formula	space group	system	theory	mean atomic volume [A^3/atom]	observed
TiAuIn	F-43m	-	r²SCAN	21	-
zinc-blende CdTe	F-43m	+4.5% uniaxial strain along [110]	r2SCAN+D4	35	unstrained CdTe (F-43m): volume 34.01 Å³/atom (diffraction)
Sc₂Si₅Sb₃	Cmcm	non-spin-polarized	r2SCAN+rVV10	25	-
Ba₂CoAuN	P4/mmm	under 3 GPa pressure	PET-OMat-S (machine-learned potential)	23	-